Calculated properties

According to DFT (r2SCAN), Sc6FeSb2 in P-62m has a max. atomic moment of 2.38 μB and an abs((N_↑ − N_↓)/(N_↑ + N_↓)) at E$_{F}$ of 56 %.
At the r2SCAN+rVV10 level, Ac$_{2}$SnTe$_{4}$Se$_{3}$ in Cmcm, orthorhombic shows a magnetic moment of 0.00 Bohr magnetons per atom.
At the MACE-MPA-0 (machine-learned potential) level, CaNiCl$_{3}$ in Pm-3m, cubic shows a ΔE$_{f}$ of -1.28 eV atom⁻¹.
According to DFT (r2SCAN), KTm2PS2 in P-3m1 has a ΔE$_{f}$ of -2.08 eV atom⁻¹.
At the r2SCAN+U level, WMoO$_{3}$ in R3c, rhombohedral shows a volume per atom of 12.0 Å³ per atom.
At the DFT (PBEsol) level, spinel Lu$_{2}$CdSe$_{4}$ shows an orientationally averaged effective hole mass (harmonic average) of 0.282 mₑ.
According to r2SCAN+U, CuCoO2 in P63/mmc has a ΔE$_{f}$ of -1.05 eV atom⁻¹.
According to hybrid DFT (HSE06), K$_{4}$Cu$_{4}$AlF$_{15}$ in Pm, monoclinic has a computed smallest direct band-gap energy E$_{g}$,dir of 4.61 eV and a mass density of 3.63 g/cm3.
At the DFT (PBE) level, a zinc-blende ZnS(110) slab (d$_{slab}$ = 11.6 Å) shows a valence band maximum below the vacuum level of 6.08 eV. As measured, it has a surface ionisation energy of 7.5 eV ((110) face, photoemission).
According to rev-vdW-DF2, HfCl in R-3m, rhombohedral has a ΔE$_{f}$ of -1.40 eV atom⁻¹.
At the PET-OMAD-S (machine-learned potential) level, ZrPtGe in F-43m (at 3 GPa) shows an orientation-averaged phonon thermal conductivity at 300 K of 15.33 W/m·K and an average lattice thermal conductivity of the isotopically pure crystal at 300 K of 15.92 W/m·K.
According to r2SCAN, of the electrons alone, at long wavelengths, NdScO3 in Pnma has a refractive index of 2.128 and a Δn of 0.055. Measurements on NdScO3 (Pnma) find a refractive index of 2.15 (film, ellipsometry at 400 nm).
At the DFT (r2SCAN) level, PbSeO3 in P21/m shows a conduction-band density of states effective mass of 0.575 mₑ, a lightest principal electron mass of 0.407 mₑ, an electron effective mass in the heaviest direction of 1.089 mₑ, a vertical energy gap from the conduction band edge to the next band up of 0.75 eV, a hole density-of-states effective mass of 2.794 mₑ and a smallest principal effective mass of holes of 1.045 mₑ.
According to DFT (r2SCAN), KCu$_{3}$S$_{2}$ in C2/m, monoclinic has a volume per atom of 17.8 Å³ per atom. In the lab, it shows a volume of 18.23 Å³/atom (diffraction).
According to DFT (PBEsol), InGaB$_{2}$N$_{4}$ in I-4, tetragonal has an electron band mass of 0.41 mₑ.
According to DFT (r2SCAN), Li$_{4}$H in Pm-3m, cubic has a ΔE$_{f}$ of -0.07 eV atom⁻¹.
At the DFT (r2SCAN) level, RbCaH$_{3}$ in Pm-3m, cubic shows a magnetic moment of 0.00 Bohr magnetons per atom.
At the hybrid DFT (HSE06) level, BaBiO$_{2}$Br in C2/m, monoclinic shows a computed bandgap of 4.45 eV.
According to PBEsol, Si: silicon with 2 C and 1 Ni added, and 1 Si removed, structure e38c87 has an energy difference ΔE with respect to the starting configuration of -0.32 eV.
At the DFT (PBEsol) level, NaNbS$_{2}$ in P6$_{3}$/mmc, hexagonal shows a computed lowest direct band-gap energy E$_{dir}$ of 1.394 eV.
At the DFT (PBEsol) level, PtBiSe in P2$_{1}$3, cubic (remark: doubtful: differences from other cells or methods may come from unequal k-meshes, smearings or other settings) shows an average linear thermal expansion coefficient at 300 K of 7.829 ppm/°C and a Grüneisen coefficient at a temperature of 300 K of 1.389.
According to PET-OMAD-S (machine-learned potential), rock-salt TiC in Fm-3m (at 6 GPa) has a G$_{VRH}$ of 153.5 GPa, an E$_{VRH}$ of 391.4 GPa, an elastic modulus C$_{11}$ of 579.5 GPa, an elastic modulus C$_{12}$ of 145.2 GPa, an elastic modulus C$_{44}$ of 121.3 GPa and a Hill-averaged Poisson ratio of 0.275. As measured, TiC (Fm-3m) at ambient pressure has a shear modulus of 186 GPa (single crystal, 298 K, carbon-deficient, C/Ti 0.91), a Young's modulus of 462 GPa (5% porosity), a C11 of 513 GPa (single crystal, 298 K), a C12 of 113 GPa, a C44 of 178.8 GPa and a Poisson's ratio of 0.188 (298 K).
According to DFT (r2SCAN), NaAu(IO$_{3}$)$_{4}$ in C2, monoclinic has a volume per atom of 16.1 Å³ per atom. In the lab, NaAu(IO3)4 (P1) shows a volume of 15.52 Å³/atom (293 K, diffraction).
According to GW (G₀W₀@PBE), antifluorite Li$_{2}$Se in Fm-3m, cubic (-2% uniaxial deformation along [111]) has a computed bandgap of 4.32 eV.